[HSE06 hybrid DFT] Cs2NaYbCl6 (space group Fm-3m), +1.2% biaxial strain in the (001) plane: volume = 32 Å³ per atom
[AM05] ZnAlNO (space group #26): volume = 11 Å³ per atom
[r2SCAN meta-GGA] Mo₂Cr (space group #63): volume = 14 Å³ per atom
[r2SCAN meta-GGA] BaPuF₆ (space group #225): volume = 27 Å³ per atom
[RPBE] Cs₂SO₄ (caesium sulphate) (space group #62): volume = 24 Å³ per atom; vs measured: volume = 20.13 Å³/atom (diffraction)
[r2SCAN meta-GGA] BeZn₃S₄ (space group #42): volume = 18 Å³ per atom
[r2SCAN meta-GGA] La₂Pt₆Ge (space group #12): volume = 19 Å³ per atom
[r2SCAN meta-GGA] Pt₂Au (space group #164): volume = 16 Å³ per atom
[r²SCAN+rVV10] Co₄AlIn₂Ge (space group #47), biaxially strained by +4.5% in the (001) plane: volume = 14 Å³ per atom
[r2SCAN meta-GGA] In₅N₄As (space group #44): volume = 18 Å³ per atom
[r²SCAN+rVV10] K2Pu2SnS6 (space group C2/m): volume = 28 Å³ per atom
[r²SCAN+rVV10] ordered GaSb₀.₅P₀.₅ (space group #115): volume = 24 Å³ per atom
[r2SCAN meta-GGA] Ca12Rh5 (space group I4/m): volume = 26 Å³ per atom
[r²SCAN+U] MnSO₄·H₂O (space group #15): volume = 11 Å³ per atom; vs measured: volume = 10.59 Å³/atom (diffraction)
[r²SCAN+rVV10] PbIn₄Te₃ (space group #140): volume = 31 Å³ per atom
[DFT (PBEsol)] Au₂SnCuIn₂ (space group #5): volume = 20 Å³ per atom
[DFT (PBEsol)] Au₂Cu (space group #140): volume = 15 Å³ per atom
[PET-OMat-S (machine-learned potential)] TaW₂S₄ (space group #12): volume = 17 Å³ per atom
[r2SCAN meta-GGA] PbTi2GeO6 (space group Fm-3m), at 8 GPa: volume = 11 Å³ per atom
[HSE06 hybrid DFT] CdHgC₂N₄ (space group #166), superlattice with 1/1 periodicity: volume = 14 Å³ per atom
[r2SCAN meta-GGA] KYSe2 (space group P-3m1): volume = 29 Å³ per atom
[optB88-vdW] TlPF₆ (thallous hexafluorophosphate) (space group #166), biaxially strained by +0.8% in the (0001) plane: volume = 15 Å³ per atom; vs measured: unstrained TlPF6 (Pa-3): volume = 15.64 Å³/atom (diffraction)
[HSE06 hybrid DFT] LiBC (lithium borocarbide) (space group #140): volume = 9 Å³ per atom
[r²SCAN+U+rVV10] Cr2SnO5 (space group C2/c): volume = 11 Å³ per atom